According to r2SCAN, AuMn2Hf (Fm-3m) has a largest site-resolved magnetic moment of 3.59 Bohr magnetons, a magnetization of 1.11 T, a magnitude of the spin polarization at the Fermi level of 42 % and an energy gain of the FM state over the most stable alternative spin configuration of 33 meV per magnetic atom.
According to r2SCAN, Mn2YbSi2 (I4/mmm) has a largest site-resolved magnetic moment of 3.28 Bohr magnetons, a magnetization of 0.00 T, a magnitude of the spin polarization at the Fermi level of 0.0 % and an energy gain of the FM state over the most stable alternative spin configuration of -115 meV per magnetic atom.
At the r2SCAN level, MnVO(PO4) (C2/c) shows a largest site-resolved magnetic moment of 4.15 Bohr magnetons and a magnetization of 0.39 T.
According to r2SCAN, Hf3Ti2Ga4 (P63/mcm) has a largest site-resolved magnetic moment of 0.85 Bohr magnetons, a magnetization of 0.20 T, a magnitude of the spin polarization at the Fermi level of 8 % and an energy gain of the FM state over the most stable alternative spin configuration of 9 meV per magnetic atom.
According to r²SCAN+D4, ZrCl3 (R-3c) has a largest site-resolved magnetic moment of 0.58 Bohr magnetons, a magnetization of 0.12 T, a magnitude of the spin polarization at the Fermi level of 100 % and an energy gain of the FM state over the most stable alternative spin configuration of 9 meV per magnetic atom.
At the r²SCAN+U+rVV10 level, MgMoO6H6 (P1) (remark: the magnetic order is undecided) shows a largest site-resolved magnetic moment of 1.16 Bohr magnetons, a magnetization of 0.21 T and an energy gain of the FM state over the most stable alternative spin configuration of 0.0 meV per magnetic atom.
At the r2SCAN level, NiFeAs (P4/nmm) shows a largest site-resolved magnetic moment of 2.75 Bohr magnetons, a magnetization of 0.81 T, a magnitude of the spin polarization at the Fermi level of 23 % and an energy gain of the FM state over the most stable alternative spin configuration of 9 meV per magnetic atom.
According to r2SCAN, Ga8Mn4Li (I4/mmm) (remark: the magnetic order is undecided) has a largest site-resolved magnetic moment of 2.77 Bohr magnetons, a magnetization of 0.61 T, a magnitude of the spin polarization at the Fermi level of 17 % and an energy gain of the FM state over the most stable alternative spin configuration of 1 meV per magnetic atom.
At the r2SCAN level, Ni4MnLa (F-43m) shows a largest site-resolved magnetic moment of 4.24 Bohr magnetons, a magnetization of 0.78 T, a magnitude of the spin polarization at the Fermi level of 73 % and an energy gain of the FM state over the most stable alternative spin configuration of 108 meV per magnetic atom. Measurements on Ni4MnLa (alloy, P6/mmm) find an ordered moment of 3.25 μB (for Mn, 30 K, neutron powder diffraction).
According to r²SCAN+D4, Ti5Cl4 (P3m1) has a largest site-resolved magnetic moment of 0.22 Bohr magnetons, a magnetization of 0.02 T, a magnitude of the spin polarization at the Fermi level of 23 % and an energy gain of the FM state over the most stable alternative spin configuration of 0.0 meV per magnetic atom.
At the r²SCAN+U level, LiFe2F6 (P321) shows a largest site-resolved magnetic moment of 4.08 Bohr magnetons, a magnetization of 0.64 T and an energy gain of the FM state over the most stable alternative spin configuration of -17.8 meV per magnetic atom.
At the r2SCAN level, CoMn2Li3P3 (P4/nmm) shows a largest site-resolved magnetic moment of 3.74 Bohr magnetons, a magnetization of 0.05 T, a magnitude of the spin polarization at the Fermi level of 34 % and an energy gain of the FM state over the most stable alternative spin configuration of -385.3 meV per magnetic atom.
At the r²SCAN+U level, TiFeF7 (Imma) shows a largest site-resolved magnetic moment of 4.09 Bohr magnetons, a magnetization of 0.00 T and an energy gain of the FM state over the most stable alternative spin configuration of -45 meV per magnetic atom.
According to r²SCAN+rVV10, Gd2BaTe4 (Pnma) has a largest site-resolved magnetic moment of 7.02 Bohr magnetons, a magnetization of 0.00 T and an energy gain of the FM state over the most stable alternative spin configuration of -1 meV per magnetic atom.
According to r2SCAN, Ni2USi2 (I4/mmm) has a largest site-resolved magnetic moment of 2.13 Bohr magnetons, a magnetization of 0.00 T, a magnitude of the spin polarization at the Fermi level of 0.0 % and an energy gain of the FM state over the most stable alternative spin configuration of -102 meV per magnetic atom.
According to r2SCAN, TaFeBa2O6 (R-3m) has a largest site-resolved magnetic moment of 3.77 Bohr magnetons, a magnetization of 0.00 T and an energy gain of the FM state over the most stable alternative spin configuration of -260 meV per magnetic atom.
According to r²SCAN+U, Ba2FePaO6 (Fm-3m) has a largest site-resolved magnetic moment of 4.03 Bohr magnetons, a magnetization of 0.00 T and an energy gain of the FM state over the most stable alternative spin configuration of -4 meV per magnetic atom.
According to r²SCAN+U, FeVO4 (P-43m) has a largest site-resolved magnetic moment of 3.81 Bohr magnetons, a magnetization of 0.00 T and an energy gain of the FM state over the most stable alternative spin configuration of -19.2 meV per magnetic atom. In experiments on FeVO4 (P-1), the ordered moment is 4.51 μB (for Fe, the largest of three sites, along the ellipse's major axis, at 2 K, by neutron diffraction).
According to r²SCAN+U+rVV10, Ni3Si2O5(OH)4 (P31m) (remark: the magnetic order is undecided) has a largest site-resolved magnetic moment of 1.71 Bohr magnetons, a magnetization of 0.40 T and an energy gain of the FM state over the most stable alternative spin configuration of 0.0 meV per magnetic atom.
According to r2SCAN, Mn2TlAsTe (P4/mmm) has a largest site-resolved magnetic moment of 4.03 Bohr magnetons, a magnetization of 0.00 T and an energy gain of the FM state over the most stable alternative spin configuration of -349 meV per magnetic atom.
According to r2SCAN, HfScN2 (P6_3/mmc) (remark: the magnetic order is undecided) has a largest site-resolved magnetic moment of 0.06 Bohr magnetons, a magnetization of 0.05 T and a magnitude of the spin polarization at the Fermi level of 21 %.
At the r2SCAN level, Gd4PdSb4 (R3m) (remark: the magnetic order is undecided) shows a largest site-resolved magnetic moment of 7.08 Bohr magnetons, a magnetization of 0.00 T, a magnitude of the spin polarization at the Fermi level of 0.0 % and an energy gain of the FM state over the most stable alternative spin configuration of -7 meV per magnetic atom.
At the r²SCAN+rVV10 level, MnCuCs2F6 (I4/mmm) (remark: the magnetic order is undecided) shows a largest site-resolved magnetic moment of 3.91 Bohr magnetons, a magnetization of 0.29 T and an energy gain of the FM state over the most stable alternative spin configuration of 0.0 meV per magnetic atom.
According to PBE, CoTaB (P-62m) has a largest site-resolved magnetic moment of 0.74 Bohr magnetons, a magnetization of 0.00 T, a magnitude of the spin polarization at the Fermi level of 0.0 % and an energy gain of the FM state over the most stable alternative spin configuration of -15 meV per magnetic atom.